Calculated properties

| Compound | Symmetry | Case | Functional | Remark | Result | experimental value |
|---|---|---|---|---|---|---|
| Sn$_2$In$_2$AgLiSe$_8$ | Imm2 | - | PET-OMAD-S (machine-learned potential) | - | cell volume per atom 25 Å^3/atom | - |
| yellow HgI$_2$ | Cmc2$_1$ | - | r2SCAN+rVV10 | - | heat of formation -0.3 eV per atom | formation enthalpy -102.9 kJ/mol (yellow, 298 K) |
| HgTlIF$_2$ | P2$_1$/m | - | r2SCAN+rVV10 | - | energy above the hull (EAH) 38 meV atom⁻¹; atomization energy per atom 2.60 eV per atom; density ρ 7.75 g/cm^3; DFT+SOC formation energy -1.293 eV per atom | - |
| Ga$_4$LaNaS$_8$ | Fddd | Mg on the Ga site, Wyckoff site 32h, x = 0.09, y = 0.3, z = 0.25, growth conditions giving the lowest defect formation energy | r2SCAN with HSE06 band edges | - | charge-state +1 formation energy (E$_F$ at the VB maximum) 1.39 eV; charge-state 0 formation energy (E$_F$ at the VB maximum) 1.51 eV; charge-state -1 formation energy (E$_F$ at the VB maximum) 2.17 eV | - |
| MgBi$_4$O$_8$ | P$\bar{1}$ | - | r2SCAN meta-GGA | - | shortest Mg–O distance 2.08 Å; shortest Bi–O distance 2.13 Å | - |
| WC-type MoP(10$\bar{1}$0) on a wurtz-stannite Cu$_2$CdSiS$_4$(110) substrate | - | - | r2SCAN+rVV10 | - | shortest distance across the interface 2.24 Å; interfacial dipole shift 0.770 eV | - |
| Au$_4$MgBa$_2$Ge$_3$ | P$\bar{4}$m2 | - | r2SCAN meta-GGA | - | shortest Au–Ge distance 2.66 Å; shortest Mg–Au distance 2.70 Å; shortest Ba–Au distance 3.49 Å | - |
| marcasite FeTe$_2$ | - | temperature: 600 K | r2SCAN meta-GGA | - | a-axis κ$_{ph}$ within one 100 nm crystallite 6.4 W/mK; lattice thermal conductivity along the b axis within a single 100 nm grain 5.8 W/mK; κ$_L$ along c in a single 100 nm grain 6.1 W/mK | - |
| Al$_2$Cu$_2$TeS$_3$ | C2 | - | r2SCAN + SOC | - | intrinsic electrical conductivity in the most conductive direction divided by the relaxation time at 900 K 0.00037 ×10¹⁸ per Ω m s; undoped conductivity-to-relaxation-time ratio in the second most conductive principal direction at 900 K 0.00034 ×10¹⁸ per Ω m s; undoped electrical conductivity over relaxation time along the third principal axis at 900 K 0.00029 ×10¹⁸ per Ω m s | - |
| Au$_2$Pd$_3$Zr | Cmmm | - | EAM (force field) | - | K$_0$ 145 GPa | - |
| rhombohedral InSe | - | S on the Se site, Wyck. 3a, frac. coords. 0 0 0.28, most defect-favoring growth limit | r2SCAN+rVV10 with HSE06 band edges | - | charge-state 0 formation energy (E$_F$ at the VB maximum) 0.08 eV | - |
| SnCu$_4$Te$_4$ | P$\bar{1}$ | - | r2SCAN+rVV10 | - | heat of formation -0.1 eV per atom | - |
| AlGa$_3$N$_4$ | Pm | - | r2SCAN meta-GGA | - | theoretical E$_P$ at the smallest direct gap 3.74 eV | - |
| CaSrAs$_2$O$_7$ | P$\bar{1}$ | n-type conduction | HSE06 + SOC | - | Seebeck coefficient at 300 K and a carrier concentration of 1e+18 cm⁻³ -398 μV/K; Seebeck coefficient at 300 K and a carrier concentration of 1e+19 cm⁻³ -208 μV/K; Seebeck coefficient at 300 K and a carrier concentration of 1e+20 cm⁻³ -65 μV/K | - |
| Hf$_3$SiC$_2$ | P6$_3$/mmc | - | r2SCAN meta-GGA | - | ρλ along the worst axis 16.5 ×10⁻¹⁶ Ω m² | - |
| GaNiTa | Cmcm | (010)-plane biaxial strain: -3% | EV93 | - | theoretical band gap 0.0 eV | - |
| Zn$_2$Mg$_2$OTe$_3$ | Cm | - | MACE-MPA-0 (machine-learned potential) | - | heat of formation -0.9 eV per atom | - |
| AuRh$_6$Sc$_5$ | Immm | - | r2SCAN meta-GGA | - | total DOS at the Fermi energy calculated with SOC 0.34 per eV per atom | - |
| α-ZnP$_2$ | P4$_3$2$_1$2 | -0.75% uniaxial deformation along [001] | HSE06 hybrid DFT | - | theoretical band gap 2.2 eV | ZnP2 (P43212): band gap 2.22 eV (roughly, an indirect gap, at 4.2 K, by optical absorption, on a single crystal) |
| Ge3SSeTe4 | P3m1 | on the lattice of Hf3SSeTe4 | r2SCAN+rVV10 | doubtful: this method may have relaxed the cell to another structure than the given one | lowest optical phonon frequency at Γ (imaginary shown as negative) -51.52 cm⁻¹ | - |
| junction between NaTaO$_3$ and YScO$_3$, strained to SrTiO$_3$ (001) | - | - | a dielectric-dependent hybrid + SOC | this method failed a lab check: barrier for electrons | CBO (YScO$_3$ − NaTaO$_3$) 2.67 eV | - |
| a-O$_{0.6667}$Zr$_{0.1667}$Si$_{0.1667}$ | - | Cl in an interstitial position | HSE06 hybrid DFT | this method missed its lab check; a learned potential made the glass; only 3 of 6 sites gave a value; often inside a band | site-to-site standard deviation of the vertical transition level (0 → +1) relative to the valence band maximum 0.15 eV | - |
| PtLaGe$_2$ | Cmcm | - | PBEsol + SOC | - | superconducting Tc (mu* = 0.10) 1.4 K; superconducting Tc (mu* = 0.16) 0.45 K | - |
| Rb$_2$TeCl$_2$Br$_4$ | I4/m | - | DFT (PBEsol) | - | lowest optical phonon frequency at Γ (imaginary shown as negative) -26.47 cm⁻¹ | - |